When Zn₀.₃₆Sn₀.₃Ga₀.₂₉In₀.₀₅Ox glass is calculated with r2SCAN+rVV10 (remark: a learned potential made the glass), the harmonic cV at 500 K is 0.510 J/(g K) and the harmonic cV at 600 K is 0.526 J/(g K).
When alpha-stannous oxide is calculated with MACE-MPA-0 (a learned potential that was trained on PBE), at its own relaxed structure and not DFT's, the volume is 19.1 Å³ per atom. When it is measured, the volume is 17.46 Å³/atom (diffraction).
When gallium(II) selenide in C2/m, No. 12 is calculated with r2SCAN+rVV10 and r2SCAN, the Fröhlich coupling constant α for electrons is 0.380, the Eb (electron polaron) is 11 meV, the effective mass of the electron polaron is 0.24 m_e and the average longitudinal optical (LO) phonon energy is 29 meV.
When Nb2PdSi2 in P4/mbm is calculated with SevenNet-l3i5 (machine-learned potential) (remark: doubtful: it relaxed to a cell whose proportions differ from the given one's by over 8%), the volume is 15.4 Å³ per atom.
We ran rVV10 on ZnPS₃ in C2/m, No. 12 and found that its volume is 20.4 Å³ per atom.
We ran DFT (LDA) on double perovskite MgBa₂TeO₆ and found that its volume is 12.9 Å³ per atom.
When CaAg4In4 in I4/m is calculated with DFT (r2SCAN), the ωp is 5.15 eV, the Fermi velocity vF (rms) is 8.68 ×10⁵ m/s, the product of resistivity and mean free path is 16.8 ×10⁻¹⁶ Ω m², the minimum plasma frequency is 4.56 eV, the maximum plasma energy ħω_p is 6.17 eV and the ρλ product along the best axis is 11.8 ×10⁻¹⁶ Ω m².
We ran DFT (r2SCAN) on trigonal dilithium hexafluorozirconate (300 K) and found that its phonon thermal conductivity (κph) is 3.6 W m-1 K-1, its lattice contribution to thermal conductivity in the isotopically pure limit is 3.6 W m-1 K-1, its lattice thermal conductivity at a grain size of 100 nm is 3.1 W m-1 K-1, its thermal diffusivity α (lattice only) is 1.1 mm²/s, its isochoric heat capacity Cv is 3.14 MJ/(m³ K) and its mode-heat-capacity-weighted average anharmonic linewidth as a percentage of frequency is 4.9.
We ran DFT (r2SCAN) on Al₂ZnAu₂Y in P3̄m1, No. 164 and found that its color coordinate L* is 79, its CIE 1976 a* coordinate is 6, its b* (CIELAB color) is 4 and its CIELAB chroma C* is 7.
When electrons as charge carriers in BiAgOS in P4/nmm, No. 129 is calculated with HSE06 + SOC, the Seebeck coefficient at 600 K and a carrier concentration of 1e+18 cm⁻³ is -431 μV/K, the Seebeck coefficient at 600 K and a carrier concentration of 1e+19 cm⁻³ is -241 μV/K and the Seebeck coefficient at 600 K and a carrier concentration of 1e+20 cm⁻³ is -101 μV/K.
We ran DFT (r2SCAN) on GaIrRu₃Ge₃ in R3, No. 146 and found that its density ρ is 11.35 g cm⁻³, its E_hull (compound itself excluded from the hull) is 49 meV atom⁻¹ and its energy of cohesion is 5.34 eV per atom.
We ran r2SCAN+rVV10 on the Mo(110)/Si₂N₂O(110) interface and found that its interface distance d_int is 1.92 angstrom.
We ran DFT (r2SCAN) on NbS in Pm-3m (remark: without LO-TO splitting) and found that its highest-frequency Γ mode without LO–TO splitting is 374 cm⁻¹.
When LaLuV2O8 in I-4m2 (-2.4% biaxial strain in the (100) plane) is calculated with HSE06+BSE (remark: doubtful), the binding energy Eb of the lowest-energy direct exciton is 1.098 eV, the optical gap (lowest bright exciton) is 3.992 eV and the BSE refractive index at 589 nm is 2.162.
When LiPdH2F8 in P-1 is calculated with r2SCAN+rVV10, the effective mass of electrons at an angle of 5° to the crystallographic b axis is 4.1 m_e, the CB effective mass me* at 6° from the a* direction is 19 m_e and the effective mass of electrons at an angle of 3° to the normal of the ab plane is 31 m_e.
When WSTe/Mo₀.₅W₀.₅Se₂ bilayer is calculated with r2SCAN+rVV10 with HSE06 band edges, the Ec(WSTe) - Ec(Mo₀.₅W₀.₅Se₂) is 0.633 eV.
When Fr2KMoCl6 in Fm-3m is calculated with hybrid DFT (HSE06), the size of the largest magnetic moment inside any molybdenum atomic sphere is 2.10 μ_B.
When Sn₃AlPt₁₂ in P4/mmm, No. 123 is calculated with DFT (r2SCAN), the real part ε1 of the complex permittivity for 633 nm light is 13 and the imaginary relative permittivity (2nk) at 633 nm is 42.
We ran r2SCAN+U on V₂Si₂O₇ in P1̄, No. 2 and found that its single-axis rms displacement u_rms (V, 0 K) is 0.038 angstrom, its single-axis rms displacement u_rms (Si, 0 K) is 0.040 angstrom and its single-axis rms displacement u_rms (O, 0 K) is 0.056 angstrom.
When AlGa₂Y₂ in P4/mbm, No. 127 is calculated with DFT (r2SCAN), the principal component of the electric field gradient at the aluminum site is -0.56 ×10²¹ V/m², the Al quadrupolar asymmetry parameter ηQ is 0.00, the magnitude of CQ(Al) is 2.00 MHz and the highest NQR transition frequency for Al is 0.599 MHz.
When Nb₃N in Pnma, No. 62 is calculated with DFT (r2SCAN), the compression modulus is 207 GPa.
When a single Hg ↔ Zn site swap in Zn₂HgS₃ in Fdd2, No. 43 (charge: 0) is calculated with DFT (r2SCAN), the defect formation energy E_form of a closely spaced antisite pair is 0.00 eV.
We ran DFT (r2SCAN) on CdPb₄STe₄ in R3m, No. 160 (applied [112̄0]–[11̄00] shear of +2.4%) (remark: without LO-TO splitting) and found that its highest-frequency Γ mode without LO–TO splitting is 192 cm⁻¹.
When Sc5NiRh4 in P4/mmm is calculated with DFT (r2SCAN), the C11 is 228 GPa, the C12 is 84.4 GPa, the C13 is 117 GPa, the C33 is 190 GPa, the C44 is 56.6 GPa and the C66 is 55.3 GPa.